Computed values

## In4 Ni1 Sr1 [Cmcm]
r²SCAN, from the Fermi surface results
mean plasma frequency: 4.90 eV

## sodium orthoantimonate [P2/c]
r²SCAN+rVV10 results
volume: 12.0 Å³ per atom
expt.: volume 12.21 Å³/atom (diffraction)

## RbBiCo2O6 [C2/m]
HSE06 hybrid DFT results
computed least direct gap: 3.62 eV

## C1 Tl1 Zr3 [Pm-3m]
r2SCAN meta-GGA results
formation energy: -0.53 eV per atom

## B1 Hf3 N3 Sc1 [Pm-3m]
r2SCAN meta-GGA results
net magnetic moment: 0.00 μB per atom

## Be2 Br6 Mg1 [C2/m]
rev-vdW-DF2 results
density: 3.91 g/cm³
energy above competing phases: 63 meV/atom

## NbOs3 [Pm-3m]
PBEsol with the coupling to phonons results
Sommerfeld coefficient γ: 17.97 mJ/(mol K²)

## iron orthotitanate [I4_1/a]
r²SCAN+U results
formation energy: -2.25 eV per atom
expt.: Fe2TiO4 (spinel, Fd-3m): formation enthalpy -1501.2 kJ/mol (298 K)

## fcc gold, biaxially strained by +2% in the (001) plane
PW91 results
remark: doubtful
energy relative to the unstrained cell: 0.052 meV/atom

## Cu1 H12 N2 O6 Pb1 [P-1]
PBEsol+D3 results
computed band gap: 0.71 eV

## Na8Fe2Bi7As2 [I4/mmm]
r2SCAN meta-GGA results
density: 6.41 g/cm³
energy above competing phases: 38 meV/atom
cohesive energy: 2.42 eV/atom
states at Fermi level: 0.36 per eV per atom

## N4 Nb2 Ta1 Ti1 [P4mm]
PET-OMat-S (machine-learned potential) results
bulk modulus: 289 GPa

## uranyl metaborate [C2/c]
HSE06 hybrid DFT results
computed least direct gap: 4.77 eV

## CeThRh2Sb2 [P-4m2], temperature: 300
DFT (PBEsol) results
share of the heat-carrying phonons' scattering that is by four-phonon collisions at 300 K by the Boltzmann equation in PBEsol: 12 %
free path beyond which half of the heat is carried at 300 K by the Boltzmann equation in PBEsol: 9.2 nm

## purple plague (AuAl2)
DFT (PBEsol) results
bulk modulus: 115 GPa

## CdI2-type hafnium disulfide, Br on the S site, biaxial ε∥ = -3% on (0001), doping level 1/18
LAK results
remark: doubtful: it includes the strain energy of another functional's geometry
substitution energy: 0.46 eV

## Mg1 Pb3 S4 [Pm-3m]
DFT (PBE) results
computed band gap: 0.00 eV

## Ti2CoCu [P4/mmm]
r2SCAN meta-GGA results
largest atomic moment: 1.54 μB
magnetisation: 0.01 T
size of the spin polarisation at Fermi level: 34 %
lead of parallel spins over the best other order: 37 meV per magnetic atom

## O5 S1 Te1 [Cc]
r²SCAN+rVV10 results
net magnetic moment: 0.00 μB per atom

## Pb3Se2Te [P-3m1]
HSE06 hybrid DFT results
computed band gap: 0.84 eV

## strontium nitride fluoride [R-3m]
r²SCAN, of the electrons alone results
birefringence: 0.171
refractive index: 2.072

## Cu1 H4 Rh1 [P4/mmm]
r2SCAN meta-GGA results
net magnetic moment: 0.00 μB per atom

## dolomite calcium magnesium carbonate
r2SCAN meta-GGA results
density: 2.88 g/cm³
energy above competing phases: -6 meV/atom
cohesive energy: 5.93 eV/atom
expt.: density 2.8 g/cm³ (dolomite, specific gravity)

## Er1 O6 Sc3 [Ia-3]
r2SCAN meta-GGA results
electronic permittivity: 4.15
lowest optical vibration at Γ: 82 cm⁻¹
highest vibration at Γ, with the longitudinal shift: 701 cm⁻¹
mean frequency of the polar vibrations: 279 cm⁻¹

## Rb2NiCl6 [P63mc]
r²SCAN+rVV10 results
formation energy: -1.48 eV per atom

## Al2 Sn1 Te4 [C2]
r2SCAN meta-GGA results
computed band gap: 0.94 eV

## LiBaF3 [Pm-3m]
r2SCAN meta-GGA results
remark: without LO-TO splitting
highest zone-center phonon frequency: 380 cm⁻¹

## Cs2 F6 Ga1 Li1 [P4/nmm]
r2SCAN meta-GGA results
density: 4.79 g/cm³
cohesive energy: 4.14 eV/atom

## gallium(I) bromide [P-3m1]
r²SCAN+rVV10 results
density: 4.31 g/cm³
cohesive energy: 2.71 eV/atom
states at Fermi level: 0.181 per eV per atom

## NaNCO [R3m]
DFT (PBEsol) results
elastic constant C11: 35.76 GPa
elastic constant C12: 13.20 GPa
elastic constant C13: 20.58 GPa
elastic constant C33: 93.17 GPa
elastic constant C44: 0.19 GPa

## silver selenite [P31m]
r2SCAN meta-GGA results
remark: or more
hole mass in the heaviest direction: 50 mₑ

## Tl2PbZrS4 [C2/c]
r2SCAN meta-GGA results
formation energy: -1.06 eV per atom